DFT-r2SCAN predicts that Li4O4C in Cm has an electron mass (at 17° from a) of 0.93 m_e, an electron mass (along b) of 1.0 m_e and an electron mass (at 17° from the normal to the ab plane) of 1.6 m_e.

DFT-r2SCAN predicts that Ta2Ba2O7 in Cmcm (at 20 GPa) has a lowest optical phonon at the zone centre (negative if imaginary) of 42.36 cm⁻¹, a mean electronic relative permittivity of 4.615 and a long-wavelength refractive index (mean over directions) of 2.148.

DFT-HSE06 gives Be4CsSb3 in P4/mmm (remark: doubtful) a theoretical band gap of 0.23 eV.

DFT-r2SCAN gives Cu3PSe2S2 in Pmn21 (at 300 K) a lattice thermal conductivity within one 100 nm grain (a) of 1.5 W/(m K), a lattice thermal conductivity within one 100 nm grain (b) of 1.1 W/(m K) and a lattice thermal conductivity within one 100 nm grain (c) of 1.5 W/(m K).

DFT-HSE06 predicts that Co_i in anatase TiO2 in I41/amd (remark: further charges may be stable) has a zero phonon line (hole capture at charge +2) of 2.01 eV, a relaxation energy (hole capture at charge +2) of 1.39 eV, a mean phonon energy (hole capture at charge +2) of 62 meV, a lower bound on the Huang Rhys factor (hole capture at charge +2) of 22.4 and a classical barrier to nonradiative capture (hole capture at charge +2) of 0.07 eV.

r2SCAN+rVV10 predicts that the (111) surface of CuP2 in P21/c has a surface energy of 0.96 J/m2.

DFT-r2SCAN predicts that Y_Ca in Al3CaGe in P1 (1 in 5) has a density of states within about 0.4 eV of the Fermi level of 0.389 states/eV per atom.

r2SCAN+rVV10 gives amorphous Ta59Al18Zr18Ba5 oxide (remark: a learned potential made the glass) a harmonic heat capacity (100 K) of 0.143 J/(g K), a harmonic heat capacity (150 K) of 0.212 J/(g K), a harmonic heat capacity (200 K) of 0.267 J/(g K), a harmonic heat capacity (250 K) of 0.309 J/(g K), a harmonic heat capacity (300 K) of 0.340 J/(g K) and a harmonic heat capacity (400 K) of 0.383 J/(g K).

DFT-r2SCAN gives Al16Co3Sc4 in P4/mmm a states at the Fermi level per eV per atom of its element (Sc 3d) of 0.38, a states at the Fermi level per eV per atom of its element (Co 3d) of 0.42 and a states at the Fermi level per eV per atom of its element (Al 3p) of 0.14.

PET-OMat-S (machine-learned potential) gives Zn2Mg2Ba in Cmmm a bulk modulus of 25 GPa.

DFT-r2SCAN gives AuCu6Si2 in C2/m a resistivity times mean free path along worst axis of 15.2 ×10⁻¹⁶ Ω m².

DFT-r2SCAN predicts that CoGa2 in Fddd has a shear modulus of 49.9 GPa, a Young's modulus of 130 GPa, a Poisson ratio of 0.31, a density of 7.83 g/cm³, a hydrostatic bulk modulus of 111 GPa and a universal anisotropy index of 0.93.

WC predicts that cubic VSrO3 in Pm-3m has a density of states within about 0.2 eV of the Fermi level of 0.325 states/eV per atom.

DFT-HSE06 gives CaMgB2O5 in P21/c a theoretical least direct gap of 7.36 eV.

r2SCAN with HSE06 band edges predicts that Sb_Dy in cubic Dy2O3 (site 8a at 0 0 0) has an emission width at 300 K (electron capture at charge +1) of 0.65 eV.

r2SCAN + spin-orbit coupling predicts that hole transport in Sb2S3 in P-1 has a Seebeck coefficient at 300 K (doping 1e+18 per cm³) of 573 μV/K, a Seebeck coefficient at 300 K (doping 1e+19 per cm³) of 375 μV/K, a Seebeck coefficient at 300 K (doping 1e+20 per cm³) of 185 μV/K and a Seebeck coefficient at 300 K (doping 1e+21 per cm³) of 45 μV/K.

DFT-r2SCAN predicts that Li10B14O25Cl2 in F23 has an isochoric specific heat at 298 K of 1.02 J/(g K).

DFT-r2SCAN gives Ga3AgY in I4mm an electrons per atom (filled shells, Ga 4p) of 2.3 and a band centre from the Fermi level (filled shells, Ga 4p) of -3.70 eV.

r2SCAN and HSE06 gives CrAgTeO6 in Cc a static permittivity of 14.5.

DFT-r2SCAN gives dhcp Pr in P63/mmc a volume of 36.7 Å³/atom. Experiment gives it a volume of 34.56 Å³/atom (diffraction).

DFT-r2SCAN gives TiMgAg2S4 in I-4 a highest polar longitudinal frequency of 450 cm-1.

DFT-r2SCAN gives Ni7Ta in P-6m2 a net moment of 0.00 μB/atom.

DFT-PBEsol predicts that Ca3BaTe4 in Pm-3m has a lowest optical phonon at the zone centre (negative if imaginary) of 38.84 cm⁻¹, a mean electronic relative permittivity of 6.851, a long-wavelength refractive index (mean over directions) of 2.617 and a birefringence (extraordinary less ordinary index) of 0.000.

DFT-r2SCAN gives Sb6O7(SO4)2 in Ccc2 an elastic constant (C11) of 61.4 GPa, an elastic constant (C12) of 33.5 GPa, an elastic constant (C13) of 25.7 GPa, an elastic constant (C22) of 63.5 GPa, an elastic constant (C23) of 26.3 GPa and an elastic constant (C33) of 77.0 GPa.